Simulation summary

Formula & Space group & Functional & Formation energy from the elements [eV per atom] & measured \\
\hline
elpasolite Cs2KScCl6 & Fm-3m & r2SCAN+rVV10 & -2.48 & - \\
VRuAs & P-62m & DFT (r2SCAN) & -0.43 & - \\
monoclinic LuYO3 & C2 & DFT (r2SCAN) & -3.86 & - \\
trigonal SeP2O6F2 & P-3 & SCAN+rVV10 & -2.00 & - \\
trigonal NaSr8Ta3O15 & P3 & DFT (r2SCAN) & -3.01 & - \\
TaRu3Al2 & Cmmm & DFT (r2SCAN) & -0.77 & - \\
γ-lithium metaaluminate & - & r2SCAN+rVV10 & -2.98 & formation enthalpy = -1188 kJ/mol, or -3.079 eV/atom (298.15 K, isoperibol solution calorimetry) \\
BaSrPt2Al3 & Cm & PET-MAD-S 1.6 (machine-learned potential) & -0.87 & - \\